DFT results

ordered Rb2Sn0.5Si0.5S3 in Cm by r2SCAN+rVV10 → electron DOS effective mass 1.2 m₀, N_C (300 K) 3.2e+19 cm^-3, CB1–CB2 separation 0.80 eV, effective mass (holes) 10 m₀, hole density-of-states effective mass 6.6 m₀, effective valence band density of states (300 K) 4.2e+20 cm^-3
PuRbH2Br8 in P-1 by r2SCAN+rVV10 → magnetic moment per atom 0.00 μ_B/atom
InPt9Zr2 in P4/mmm by r²SCAN → worst-axis resistivity scaling figure of merit ρ_0 × λ 31.6 ×10⁻¹⁶ Ω m²
Ca3Mn2Cu2Sb4 in P-3m1 by r²SCAN → magnetic moment per atom 0.00 μ_B/atom
Co2MgSc3 in P4/mmm by r²SCAN → spontaneous magnetization 0.11 T, P(E_F) 86 %
Cr2Pt9In in P4/mmm by r²SCAN → average Bader charge of Cr 1.19 e, average Bader charge of Pt -0.39 e, average Bader charge of In 1.13 e
AlFe4VSi2 in R-3m by HSE → lowest zone-center optical phonon frequency (negative if imaginary) 227.7 1/cm
Sr2MgMoO6 in I4/m, holes by r2SCAN with spin–orbit coupling → maximum power factor divided by relaxation time at 300 K 30 ×10¹⁰ W/(m K² s), maximum power factor divided by relaxation time at 600 K 55 ×10¹⁰ W/(m K² s), maximum power factor divided by relaxation time at 900 K 65 ×10¹⁰ W/(m K² s)
galena (lead(II) sulfide), ε = +1% along [110], all other strain components zero by MACE-MPA-0 (machine-learned potential) (remark: without LO-TO splitting) → ω_max(Γ) 15 1/cm; vs measured: unstrained PbS (Fm-3m): highest zone-centre phonon = 65.04 cm⁻¹ (300 K, zone-centre TO phonon)
CsNa3P4O12·4H2O in Imm2 by r²SCAN → shortest H–O bond length 0.97 angstrom, shortest P–O bond length 1.48 angstrom, shortest Na–O bond length 2.35 angstrom, shortest Cs–O bond length 3.09 angstrom
ordered BaSe0.5S0.5 in Pmmn, for T = 600 K by r2SCAN+rVV10 → frequency at 50% cumulative lattice thermal conductivity for 100 nm grains 54 1/cm, frequency at 90% cumulative lattice thermal conductivity for 100 nm grains 96 1/cm
silver tetrachloroaurate (AgAuCl4) in C2/c by r2SCAN+rVV10 → enthalpy of formation -0.57 eV per atom
YNi6As4 in P-6m2 by r²SCAN → average imaginary part of the interband relative permittivity (800–2500 nm) 37
Al3EuCeO7 in Cmm2 by r2SCAN+U → spontaneous magnetization 0.58 T
monoclinic Sb2AsS2(20-1) covered by hexagonal Ti2AlN(0001) by r2SCAN+rVV10 with HSE06 band edges (remark: this method failed a lab check: a barrier's change between two metals on one substrate) → barrier height Φ_Bn 0.179 eV, barrier height Φ_Bp 0.427 eV
Pt5Ba2Si4 in C2/m by r²SCAN → average imaginary part of the interband relative permittivity (800–2500 nm) 23
HfTiZnGa in I-4m2 by r²SCAN → ħω_p 2.95 eV, rms Fermi velocity ⟨v_F²⟩^(1/2) 3.04 ×10⁵ m/s, product of resistivity and mean free path 18.8 ×10⁻¹⁶ Ω m², ħω_p,min 2.14 eV, largest principal plasma frequency 3.28 eV, figure of merit ρλ along the optimal transport axis 15.5 ×10⁻¹⁶ Ω m²
ordered ZnTe0.8S0.2 in Imm2 by HSE06 with spin–orbit coupling → intrinsic thermopower at 900 K with a scattering rate proportional to the density of states -955 μV/K
In2Ba4Te2Se5 in P4/mbm, substitutional Co impurity at the In site by the study of a defect (r2SCAN+rVV10, against HSE06's band edges) → defect formation energy at mid-gap under the most favorable growth conditions 0.20 eV
Ga2Ca2Se2S3 in P-3m1 by r2SCAN+rVV10 → maximum phonon frequency 467 1/cm, arithmetic mean of the phonon frequencies 193 1/cm, Debye temp. (from avg. phonon frequency) 371 K, width of the largest phonon bandgap 64 1/cm, vibrational energy at 0 K 36.0 meV per atom, constant-volume specific heat capacity at 298 K 0.435 kJ/(kg K)
Ta7Cr in Cmmm by SevenNet-0 (machine-learned potential) → volume 17.6 Å3/atom
LaTmS3 in P21/m by r²SCAN → average Bader charge of La 1.93 e, average Bader charge of Tm 1.98 e, average Bader charge of S -1.30 e
magnesium gallium selenide (MgGa2Se4) in R-3m by r2SCAN+rVV10 → Ga 4s electron count per atom (filled states) 1.0, Ga 4s-band center vs. VBM (occupied states) -7.56 eV, Ga 4p electron count per atom (filled states) 1.7, Se 4p electron count per atom (filled states) 4.7, Se 4p-band center vs. VBM (occupied states) -2.69 eV
Ga2ZnCuSc4 in R-3m by r²SCAN → elastic constant C11 173 GPa, elastic constant C12 54.0 GPa, elastic constant C13 37.7 GPa, elastic constant C33 190 GPa, elastic constant C44 46.0 GPa, elastic constant C14 -20.6 GPa
MgTl2LiCl5 in Cmc21 by r2SCAN+rVV10 → energy above the convex hull 29 meV per atom, atomisation energy per atom 3.37 eV per atom, theoretical density 4.52 g cm⁻³, ΔE_f with SOC -1.701 eV per atom
Sn2NiPd3Sb6 in R-3, +1% biaxial strain parallel to (10-10) by PET-MAD-S 1.6 (machine-learned potential) → volume 22.8 Å3/atom
Pd5In2Ge in Pbam by r²SCAN → enthalpy of formation -0.54 eV per atom
RhPtTe2 in Amm2 by r²SCAN → ε_2 at 0.5 eV excluding the intraband (Drude) term 58, ε_2 at 0.75 eV excluding the intraband (Drude) term 37, ε_2 at 1 eV excluding the intraband (Drude) term 26, ε_2 at 1.25 eV excluding the intraband (Drude) term 28, ε_2 at 1.5 eV excluding the intraband (Drude) term 19, ε_2 at 2 eV excluding the intraband (Drude) term 18
SnTi2 in P63/mmc, for T = 600 K by r²SCAN (remark: metallic, and in good metals electrons carry most of the heat; the lattice part leaves out scattering by electrons, so may be too high) → lattice thermal conductivity κ_L in the a direction 4.0 W m-1 K-1, lattice thermal conductivity κ_l in the b direction 4.0 W m-1 K-1, lattice thermal conductivity κ_l in the c direction 10 W m-1 K-1
Al2IrNb in P4/mmm by r²SCAN → Al quadrupolar coupling magnitude 4.19 MHz, highest Al NQR frequency 1.26 MHz
PaS2O8I in P-3m1 by r²SCAN → volume 16.8 Å3/atom
ordered AgIn0.5Ga0.5Se2 in I-4, substitutional Sn impurity at the In site by r2SCAN+rVV10 with HSE06 band edges → unpaired electron number in the q = +1 state 0.00, unpaired electron number in the q = 0 state 1